Computed values

PET-MAD-S 1.6 (machine-learned potential) gives 3C-carborundum (10 GPa) (remark: without LO-TO splitting) a highest optical phonon frequency at Γ of 797 cm⁻¹. Measurements on SiC (3C (zinc blende), F-43m) at ambient pressure find a highest zone-centre phonon of 797.5 cm⁻¹ (292 K, FTIR reflectance).
DFT (r2SCAN) gives CuMgCl₃ [R-3c] a formation enthalpy of -1.48 eV/atom.
DFT (r2SCAN) predicts that URhB₄ [Cmmm] (remark: the magnetic order is undecided) has a site magnetic moment (max.) of 1.76 μB, a magnetization of 0.42 T, an abs(P(EF)) of 56 % and an E(lowest non-FM order) − E(FM) of 3 meV per magnetic atom.
hybrid DFT (HSE06) gives K3BSe3 [R3m] a net magnetic moment μ of 0.00 μB/atom.
PBE+U linear response, mean field gives KMnGaAs₂ [I-4m2] (transition: Néel) a mean-field T_N from linear-response exchange constants of 462 K.
DFT (r2SCAN) predicts that GdNi4As2 [P42/mnm] has an atomic volume of 14.0 A^3/atom.
a learned potential, harmonic, on a structure that the potential relaxed and DFT didn't predicts that trisodium orthovanadate [P-42₁c] has a minimum optical mode frequency at Γ from a machine-learning force field (MLFF, imaginary modes negative) of -70 cm⁻¹, a ML-potential frequency of the top Gamma-point phonon excluding the LO shift of 857 cm⁻¹, a phonon ω_min over cell-doubling q (ML potential, < 0 if imaginary) of -48 cm⁻¹, a wavenumber of the largest imaginary mode from a machine-learned force field (written as negative, 0 if absent) of -70 cm⁻¹ and a phonon ω_max (MLIP) of 913 cm⁻¹.
MACE-MPA-0 (machine-learned potential) gives Ta2VN3 [P-6] a wavenumber of the lowest-lying optical phonon at the Brillouin zone centre (negative if imaginary) of 67.83 cm⁻¹.
rev-vdW-DF2 predicts that bromine(I) chloride [Cmcm] has a net magnetic moment μ of 0.00 μB/atom.
DFT (r2SCAN) predicts that CeCoAl₄ [Pmma] has a calculated band gap Eg of 0.00 eV.
DFT (r2SCAN) gives the Ba₂Sc₃Rh₉ (001) surface [Immm] a γ_surf of 0.18 J/m^2.
r2SCAN+rVV10 gives CsTl₂I₄ [I4/mmm] an atomic volume of 45.9 A^3/atom.
r2SCAN+rVV10 predicts that NaLaYb2O4 [I4/mmm] has a density of 8.31 g cm⁻³, an energy relative to competing phases of 98 meV/atom and a cohesion energy of 5.71 eV/atom.
MACE-MPA-0 (machine-learned potential) gives the In₂Ga₂P₃Bi (010) surface [Cm] (4.1 Å thick film) a γ_surf of 0.37 J/m^2.
hybrid DFT (HSE06) predicts that K₃NaCaAs₂ [P-4m2] has a calculated band gap Eg of 1.41 eV.
PBEsol on HSE06 bands with spin–orbit coupling predicts that Mg₃ZnO₄ [Pm-3m] (-1% (001) biaxial strain) has a μn (directional avg., T = 300 K) of 296.5 cm² V⁻¹ s⁻¹, an average in-plane electron mobility at 300 K (strain plane) of 301.6 cm² V⁻¹ s⁻¹ and a mobility of electrons along the normal to the strained plane at T = 300 K of 286.2 cm² V⁻¹ s⁻¹.
DFT (LDA) predicts that KLiTa2O6 [R3] (+0.75% biaxial strain in the (0001) plane) has a calculated band gap Eg of 2.66 eV.
HSE06@PBE predicts that rock-salt MgS [Fm-3m] (-1.5% uniaxial strain along [110]) has a calculated smallest valence-to-conduction band gap at the same k-point of 4.946 eV.
DFT (r2SCAN) predicts that BaSrFe₂O₆ [P4/mmm] has a formation enthalpy of -2.24 eV/atom.
DFT (PBEsol) gives rhombohedral elemental antimony (uniaxial strain ε = +0.5% along [1-100]) an average strain perpendicular to the loading direction of -0.188 %.
r2SCAN+rVV10 gives KGdTe₂ [R-3m] a density of 5.28 g cm⁻³, an energy relative to competing phases of -157 meV/atom and a cohesion energy of 4.19 eV/atom.
r2SCAN+rVV10 predicts that the silicon nitride imide (110) surface [Cmc2₁] has a γ_surf of 1.99 J/m^2.
DFT (PBEsol) gives aluminium antimonide a Voigt-Reuss-Hill Poisson ratio ν_VRH of 0.270, a Vickers hardness HV from an empirical formula of 4.405 GPa, a longitudinal sound velocity vl (polycrystalline) of 4.675 km s⁻¹, a S-wave velocity of the polycrystalline material of 2.624 km s⁻¹ and an elastic-constant Debye temperature TD of 282.5 K. In the lab, it shows a Poisson's ratio of 0.268 (isotropic average of measured elastic constants), a Knoop hardness of 400 kgf/mm², a longitudinal speed of sound of 4.85 km/s (298 K), a transverse speed of sound of 2.84 km/s and a Debye temperature of 292 K (referred to 0 K).
strained cells' levels (r2SCAN, without spin-orbit coupling) predicts that CuBe₂BS₄ [I-4] (temperature: 600, bands: hse06, carriers: holes, doping: 19) has a deformation potential constant for holes of 1.3 eV.
DFT (r2SCAN) gives MgNi₄ZnP₂ [Pm] a density of 6.34 g cm⁻³, a cohesion energy of 3.95 eV/atom and a density of states at the Fermi energy of 0.42 per eV per atom.
DFT (PBEsol) predicts that Ag [Fm-3m] has an average DOS within approximately ±0.2 eV of the Fermi level of 0.263 states/eV per atom, an average vF of 14.19 10⁵ m/s, a Voigt–Reuss–Hill shear modulus of 35.39 GPa, a VRH Young's modulus of 96.63 GPa, an elastic constant C11 of 144.7 GPa and an elastic constant C12 of 107.0 GPa. In the lab, it shows a shear modulus of 30.3 GPa (fcc), a Young's modulus of 79 GPa (fcc), a C11 of 124 GPa (fcc, 298 K) and a C12 of 89.7 GPa (fcc, single crystal, 298 K).
DFT (r2SCAN) gives LiBePO4 [I-4] a density of 2.70 g cm⁻³ and a cohesion energy of 5.56 eV/atom.
DFT (r2SCAN) gives BaTl [Pm-3m] a calculated smallest direct band-gap energy Eg,dir of 0.36 eV.
GFN1-xTB (tight binding) predicts that zincblende SiGe has an atomic volume of 23.1 A^3/atom.
DFT (PBEsol) gives PbMgSeTe [R3m] (at the lattice parameters of PbCdSeTe) a wavenumber of the lowest-lying optical phonon at the Brillouin zone centre (negative if imaginary) of 59.02 cm⁻¹.
r2SCAN+U gives RbHg₂TiF₆ [P312] a net magnetic moment μ of 0.00 μB/atom.
DFT (PBEsol) gives zinc silicon nitride [R3m] an elastic-constant Debye temperature TD of 666.2 K.